Computed values

Crystal, Space group, Theory, Remark, Result, observed
AlTi, Pmma, r2SCAN, -, maximum atomic magnetic moment μ_max 0.72 μ_B; Js 0.00 T; Fermi-level spin polarization magnitude 0.00 %; energetic preference for ferromagnetism over the lowest-lying alternative ordering -24.3 meV per magnetic atom, -
Nb2Se5Ta, P21/m, r2SCAN+rVV10, the magnetic order is undecided, maximum atomic magnetic moment μ_max 1.07 μ_B; energetic preference for ferromagnetism over the lowest-lying alternative ordering -3 meV per magnetic atom, -
O8Sc2V3, C2/m, HSE06, -, maximum atomic magnetic moment μ_max 1.51 μ_B; Js 0.00 T; energetic preference for ferromagnetism over the lowest-lying alternative ordering -17 meV per magnetic atom, -
liebenbergite (Ni2O4Si), -, r2SCAN, -, maximum atomic magnetic moment μ_max 1.67 μ_B; Js 0.00 T; energetic preference for ferromagnetism over the lowest-lying alternative ordering -7 meV per magnetic atom, "ordered moment 2.03 μB (for Ni, 2 K, neutron powder diffraction)"
Cs2NaMoBr6, Fm-3m, r2SCAN+U+rVV10, -, maximum atomic magnetic moment μ_max 2.31 μ_B; Js 0.00 T; energetic preference for ferromagnetism over the lowest-lying alternative ordering -3 meV per magnetic atom, -
C2GdKO6, R-3, r2SCAN, the magnetic order is undecided, maximum atomic magnetic moment μ_max 6.86 μ_B; Js 0.57 T; energetic preference for ferromagnetism over the lowest-lying alternative ordering 0.0 meV per magnetic atom, -
Cr3Ni3Pd, P4/mmm, r2SCAN, -, maximum atomic magnetic moment μ_max 2.94 μ_B; Js 0.13 T; Fermi-level spin polarization magnitude 27 %; energetic preference for ferromagnetism over the lowest-lying alternative ordering -210 meV per magnetic atom, -
B3Fe5Mn, Amm2, r2SCAN, -, maximum atomic magnetic moment μ_max 2.86 μ_B; Js 1.94 T; Fermi-level spin polarization magnitude 29 %; energetic preference for ferromagnetism over the lowest-lying alternative ordering 55 meV per magnetic atom, -
Fe2O3, I41/amd, r2SCAN+U, -, maximum atomic magnetic moment μ_max 3.90 μ_B; Js 0.00 T; energetic preference for ferromagnetism over the lowest-lying alternative ordering -256 meV per magnetic atom, Fe2O3 (R-3c): ordered moment 4.22 μB (for Fe); Fe2O3 (γ (maghemite)): saturation magnetisation 0.52 T (saturation)
Al2Mn5Si10V, P2, r2SCAN, -, maximum atomic magnetic moment μ_max 1.51 μ_B; Js 0.00 T; Fermi-level spin polarization magnitude 0.00 %; energetic preference for ferromagnetism over the lowest-lying alternative ordering -32 meV per magnetic atom, -
NaCo4B4, P42/n, r2SCAN, -, maximum atomic magnetic moment μ_max 0.60 μ_B; Js 0.00 T; Fermi-level spin polarization magnitude 0.00 %; energetic preference for ferromagnetism over the lowest-lying alternative ordering -10 meV per magnetic atom, -
ordered MnGe0.5Si0.5, P21, PBEsol, -, maximum atomic magnetic moment μ_max 1.06 μ_B; Js 0.49 T; Fermi-level spin polarization magnitude 71 %; energetic preference for ferromagnetism over the lowest-lying alternative ordering 21 meV per magnetic atom, "MnGe0.5Si0.5 (alloy, B20 cubic chiral, P213): saturation moment per atom 0.5 μB (high-field magnetization)"